Calculated properties

VNiSi in P63/mmc, No. 194 by PET-OMat-S (machine-learned potential) (remark: without LO-TO splitting) -> highest phonon wavenumber at q = 0 (without LO–TO splitting) 392 cm^-1
Cd3Zn2STe4 in Cm, No. 8 by PET-MAD-S 1.6 (machine-learned potential) (remark: without LO-TO splitting) -> highest phonon wavenumber at q = 0 (without LO–TO splitting) 282 cm^-1
FeF3 in Pm-3m, No. 221 by r²SCAN+U (remark: without LO-TO splitting) -> highest phonon wavenumber at q = 0 (without LO–TO splitting) 521 cm^-1
AgBiSe3 in Cmcm, No. 63 by r²SCAN+rVV10 (remark: without LO-TO splitting) -> highest phonon wavenumber at q = 0 (without LO–TO splitting) 241 cm^-1
Pd8Cu in I4/mmm, No. 139 by DFT (PBEsol) (remark: without LO-TO splitting) -> highest phonon wavenumber at q = 0 (without LO–TO splitting) 213 cm^-1
niningerite (MgS) by r2SCAN meta-GGA (remark: without LO-TO splitting) -> highest phonon wavenumber at q = 0 (without LO–TO splitting) 239 cm^-1; vs experimental value: highest zone-centre phonon = 240 cm⁻¹ (infrared spectroscopy)
BaSr3Sc2Ta2O12 in Pn-3, No. 201 by r2SCAN meta-GGA (remark: without LO-TO splitting) -> highest phonon wavenumber at q = 0 (without LO–TO splitting) 832 cm^-1
KIrF6 in R-3, No. 148 by r2SCAN meta-GGA (remark: without LO-TO splitting) -> highest phonon wavenumber at q = 0 (without LO–TO splitting) 661 cm^-1
Al3Co4Ag in P3m1, No. 156 by PET-OMat-S (machine-learned potential) (remark: without LO-TO splitting) -> highest phonon wavenumber at q = 0 (without LO–TO splitting) 374 cm^-1
Na3RuF7 in Cm, No. 8 by DFT (PBEsol) (remark: without LO-TO splitting) -> highest phonon wavenumber at q = 0 (without LO–TO splitting) 587 cm^-1
SmNiIn in P-62m by r2SCAN meta-GGA (remark: without LO-TO splitting) -> highest phonon wavenumber at q = 0 (without LO–TO splitting) 193 cm^-1
CdP2 in I4122 by r2SCAN meta-GGA (remark: without LO-TO splitting) -> highest phonon wavenumber at q = 0 (without LO–TO splitting) 447 cm^-1; vs experimental value: CdP2 (P43212): highest zone-centre phonon = 465.7 cm⁻¹ (single crystal, infrared reflectance)